Simulation summary

Zn₃CdAl₄As₄O₄ (P1, triclinic) / PBEsol (remark: doubtful) / average high-frequency dielectric constant: 9.428 / static refractive index n(0) averaged over directions: 3.071
Cd₃S₂Se (R3m, rhombohedral) / PBEsol (remark: doubtful) / average high-frequency dielectric constant: 6.880 / static refractive index n(0) averaged over directions: 2.623
RbTlIn₂Cl₄ (P2/m, monoclinic) / LDA / average high-frequency dielectric constant: 4.142 / static refractive index n(0) averaged over directions: 2.035 / lowest zone-center optical phonon frequency (negative if imaginary): -37.22 1/cm
LaSF (P6₃/mmc, hexagonal) / PBEsol / average high-frequency dielectric constant: 5.866 / static refractive index n(0) averaged over directions: 2.422 / optical birefringence (extraordinary minus ordinary): 0.064 [experiment: LaSF (P4/nmm): refractive index = 2.06 (at 589 nm, middle principal value)]
ZrRhSb (F-43m, cubic) / PBEsol (remark: doubtful) / average high-frequency dielectric constant: 16.33 / static refractive index n(0) averaged over directions: 4.041
ScTaO₄ (Cmmm, orthorhombic), uniaxially strained by -1% along [010] / PBEsol / average high-frequency dielectric constant: 5.378 / static refractive index n(0) averaged over directions: 2.319
CaLaAsTe (R3m, rhombohedral) / PBEsol (remark: doubtful) / average high-frequency dielectric constant: 10.52 / static refractive index n(0) averaged over directions: 3.244
K₂CaPbO₄ (P2/m, monoclinic) / EV93 / average high-frequency dielectric constant: 3.780 / static refractive index n(0) averaged over directions: 1.944
InGa₅B₂N₈ (R3m, rhombohedral) / PBEsol (remark: doubtful) / average high-frequency dielectric constant: 6.253 / static refractive index n(0) averaged over directions: 2.501
Sb₂ScAlO₆ (R3m, rhombohedral) / AM05 / average high-frequency dielectric constant: 4.870 / static refractive index n(0) averaged over directions: 2.207 / optical birefringence (extraordinary minus ordinary): -0.111
MgZnSi₂O₆ (I222, orthorhombic) / PBEsol / average high-frequency dielectric constant: 2.560 / static refractive index n(0) averaged over directions: 1.600
RbSrCaO6I (R3), at 2.5 GPa / HLE16 / average high-frequency dielectric constant: 2.797 / static refractive index n(0) averaged over directions: 1.673 / optical birefringence (extraordinary minus ordinary): 0.031
La₄SeS₃Cl₄ (Pm, monoclinic) / r2SCAN / average high-frequency dielectric constant: 5.834 / static refractive index n(0) averaged over directions: 2.415
Cs₃Rb₃Au₂Br₄ (C2/m, monoclinic) / r2SCAN / average high-frequency dielectric constant: 2.787 / static refractive index n(0) averaged over directions: 1.669
Sb₂SO₆ (C2/c, monoclinic) / AK13 / average high-frequency dielectric constant: 3.619 / static refractive index n(0) averaged over directions: 1.902
CsBeP (P4/nmm) / PBEsol (remark: doubtful) / average high-frequency dielectric constant: 10.06 / average lattice thermal conductivity at 300 K: 6.850 W m-1 K-1 / κ_lat ⊥ c at 300 K: 10.12 W m-1 K-1 / lattice contribution to the c-axis thermal conductivity at 300 K: 0.300 W m-1 K-1 / directionally averaged lattice thermal conductivity at 300 K without isotope scattering: 6.850 W m-1 K-1 / static refractive index n(0) averaged over directions: 3.172
GaAlB₂As₄ (Amm2, orthorhombic) / PBEsol (remark: doubtful) / average high-frequency dielectric constant: 12.28 / average lattice thermal conductivity at 300 K: 47.88 W m-1 K-1 / directionally averaged lattice thermal conductivity at 300 K without isotope scattering: 49.52 W m-1 K-1 / static refractive index n(0) averaged over directions: 3.504
KLuRuH₆ (F-43m, cubic) / HLE16 / average high-frequency dielectric constant: 4.705 / static refractive index n(0) averaged over directions: 2.169 / optical birefringence (extraordinary minus ordinary): 0.000
RbLiZnS₂ (C2/c, monoclinic) / r2SCAN+D4 / average high-frequency dielectric constant: 4.011 / static refractive index n(0) averaged over directions: 2.003
CaCP₂ (R-3m, rhombohedral) / PBEsol (remark: doubtful) / average high-frequency dielectric constant: 9.455 / static refractive index n(0) averaged over directions: 3.075
Ga₃P₂Sb (Imm2, orthorhombic) / PBEsol (remark: doubtful) / average high-frequency dielectric constant: 13.37 / static refractive index n(0) averaged over directions: 3.656
low-cristobalite GaPO₄ / GAM / average high-frequency dielectric constant: 2.474 / static refractive index n(0) averaged over directions: 1.573 [experiment: GaPO4 (P3121): electronic permittivity = 2.57 (optical); GaPO4 (cristobalite type): refractive index = 1.56 (at 589 nm)]
MgZn5O6 (P31m) / PBEsol (remark: doubtful) / average high-frequency dielectric constant: 4.652 / average lattice thermal conductivity at 300 K: 27.84 W m-1 K-1 / κ_lat ⊥ c at 300 K: 26.76 W m-1 K-1 / lattice contribution to the c-axis thermal conductivity at 300 K: 29.99 W m-1 K-1 / directionally averaged lattice thermal conductivity at 300 K without isotope scattering: 30.13 W m-1 K-1 / static refractive index n(0) averaged over directions: 2.157
Al₃SbAs₂ (I-4m2, tetragonal) / PBEsol (remark: doubtful) / average high-frequency dielectric constant: 10.72 / static refractive index n(0) averaged over directions: 3.274